Calculated properties

Compound & Symmetry & Case & Functional & Remark & Result & expt. \\
\hline
KGdMnTe3 & Cmcm & - & r²SCAN+rVV10 & - & ΔE to next VB (same spin) 0.00 eV & - \\
tetragonal Ni9Ge4B2 & #121 & - & DFT-r2SCAN & - & absorption cross section per unit volume of a small sphere in water from 400 to 700 nm 17 μm²/μm³; absorption cross section per unit volume of a small sphere in water from 700 to 1350 nm 5.0 μm²/μm³ & - \\
L12 ZrAl3 & - & - & DFT-r2SCAN & - & ΔEf -0.50 eV per atom & ZrAl3 (I4/mmm): formation enthalpy = -206 kJ/mol, or -0.535 eV per atom (at 298 K, by solution calorimetry) \\
orthorhombic InVBr3 & #62 & - & r²SCAN+U+rVV10 & - & ΔE to next VB (same spin) 0.00 eV & - \\
NiO & Fm-3m & - & RPBE & - & ΔEf -0.52 eV per atom & formation enthalpy = -240 kJ/mol (rock salt) \\
monoclinic K3La2SmS6 & #12 & - & r²SCAN+rVV10 & - & minimum samarium–sulfur bond distance d_min 2.83 Å; minimum lanthanum–sulfur bond distance d_min 2.90 Å; minimum potassium–sulfur bond distance d_min 3.20 Å & - \\
trigonal HfZr2O3 & #162 & - & DFT-r2SCAN & - & magnetic moment 0.00 μB/atom & - \\
orthorhombic CsB2C4N & #38 & - & r²SCAN+rVV10 & - & volume 14.6 Å³ per atom & - \\
MnCr2WO8 & Cmmm & - & r²SCAN+U shifted to the HSE06 gap & - & theoretical absorption edge offset above Eg 0.32 eV; direct optical absorption onset E_onset at 10 μm⁻¹ 2.48 eV; α_dir(589 nm) 5.9 per μm; photovoltaic efficiency limit of a 0.5 μm film from direct optical transitions 19.5 % & - \\
LiBaAs & P-6m2 & at 300 K & r²SCAN+rVV10 & - & third-order force as a percentage of the second-order force for classical thermal displacements 18; percentage contribution of four-phonon processes to the scattering of heat-carrying phonons 15; off-diagonal contribution to lattice thermal conductivity in percent 1 & - \\
monoclinic CuIn5Se8 & #5 & - & DFT-HSE06 & - & theoretical band gap 1.04 eV & CuIn5Se8 (phase not stated): band gap = 1.15 eV \\
Sc40O60 glass & - & interstitial hydrogen atom & DFT-HSE06 & this method failed its lab check; a learned potential made the glass & standard deviation over sites of the +1/0 transition level above the valence band edge 0.15 eV; standard deviation over sites of the 0/-1 transition level above the valence band edge 0.43 eV; standard deviation over sites of the +1/-1 transition level above the valence band edge 0.23 eV & - \\
tetragonal Lu2MoO6 & #142 & - & DFT-r2SCAN & - & convex hull distance ΔE_hull 23 meV per atom; cohesive energy of the solid 6.62 eV per atom; volumetric mass density 8.16 g/cm3 & - \\
monoclinic Sr2MgTeO6 & #12 & (110) surface & r²SCAN+rVV10 & about 2.4 eV more on a face of like energy & surface χ (semilocal DFT) 0.68 eV; surface ionisation energy I at the semilocal level 4.61 eV & - \\
rhombohedral MgCr2SnSe6 & #146 & - & r²SCAN + SOC & - & total spin magnetisation (μ₀M_spin) 0.32 T & - \\
tetragonal CaZrPd6 & #123 & - & DFT-r2SCAN & - & real part of the dielectric function at 633 nm 22; imaginary part of the dielectric function at 633 nm 30 & - \\